Calculated properties

At the r²SCAN level, MgPbF₆ [#225] shows a V/N of 16 Å³/atom. Measurements on MgPbF6 (R-3) find a volume of 13.88 Å³/atom (diffraction).